First-principles data

formula; space group; case; functional; remark; result; experimental value
silver scandium selenide (AgScSe₂); #164; -; DFT (r2SCAN); -; highest LO frequency of the IR-active modes 297 cm-1; -
LaCo2AsN; Cmcm; -; DFT-PBEsol; -; mean atomic volume 14.0 Å3/atom; -
BaCa₃Pd intermetallic; #221; -; hybrid DFT (HSE06); -; theoretical band gap E_g 0.00 eV; -
KRbSbF₅; #63; -; r2SCAN+rVV10; -; K_0 29 GPa; -
CrLaSbO₆; #9; at 300 K; r2SCAN+U; -; "phonon thermal conductivity in the a direction inside one 100 nm grain 3.8 W m-1 K-1; intragrain lattice thermal conductivity along b for a grain size of 100 nm 3.6 W m-1 K-1; intragrain lattice thermal conductivity along c for a grain size of 100 nm 2.7 W m-1 K-1"; -
titanium germanide (TiGe₂); #180; (101̄0) slab, terminated by Ti over 2 Ge; DFT (r2SCAN); -; vacuum work function 3.53 eV; -
VAlTe₂O₈; #14; on the r2SCAN+rVV10 structure; HSE06 with spin-orbit coupling; -; theoretical band gap E_g 3.93 eV; band gap 2.9 eV (UV-vis diffuse reflectance)
cubic AuZn(111)/rhombohedral Cr₂O₃(0001); -; -; r2SCAN+rVV10; -; "minimum atom–atom distance between film and substrate 2.06 angstrom; interface dipole Δ 0.90 eV"; -
TiRuIrGa intermetallic; #216; p-type conduction; r2SCAN with spin–orbit coupling; The undoped crystal's own electrons and holes change the coefficient by 10 μV/K or more up to 10¹⁹ per cm³ at 300 K, up to 10²⁰ at 600 K and up to 10²⁰ at 900 K, and the second set's often at heavier doping and lower temperature too. Those values hang on the gap, and on giving electrons and holes the same relaxation time. HSE06 gives these bands a gap of 0.52 eV; "peak relaxation-time-normalized power factor at 300 K 5.2 ×10¹⁰ W/(m K² s); peak relaxation-time-normalized power factor at 600 K 15 ×10¹⁰ W/(m K² s); peak relaxation-time-normalized power factor at 900 K 25 ×10¹⁰ W/(m K² s)"; -
PtAu2Zn3; P4/mmm; -; DFT-PBEsol; -; mean density of states in a window of roughly ±0.2 eV centred on E_F 0.291 states/eV per atom; -
CaIrIn4; Pmma; (100) surface, ending in half a plane of In over In and CaIrIn; DFT (r2SCAN); -; surface energy γ 1.03 J/m2; -
lanthanum gold aluminum germanide (La₂Au₄AlGe₃); #115; -; DFT (r2SCAN); -; "colour parameter L* 78; redness (a*) -2; color parameter b* 2; C*_ab 3"; -
TiZn₂Ga intermetallic; #123; -; SCAN; -; "mean density of states in a window of roughly ±0.2 eV centred on E_F 0.343 states/eV per atom; average v_F 5.673 10⁵ m/s"; -
rubidium zirconium telluride (Rb₃ZrTe₃); #12; -; r2SCAN+rVV10; -; "occupation n_4p per Rb atom 6.0; occupied Rb 4p band center relative to the valence band maximum -12.49 eV; occupation n_4d per Zr atom 3.0; occupied Zr 4d band center relative to the valence band maximum -2.19 eV; occupation n_5s per Te atom 1.8; occupied Te 5s band center relative to the valence band maximum -11.02 eV"; -
LaMg2AuGa; I4mm; -; DFT (r2SCAN); -; "colour parameter L* 83; redness (a*) -1; color parameter b* 4; C*_ab 4"; -
VPtSe3Te; Cm; +2% biaxial strain in the (100) plane; rev-vdW-DF2; -; net magnetic moment μ 0.16 μB per atom; -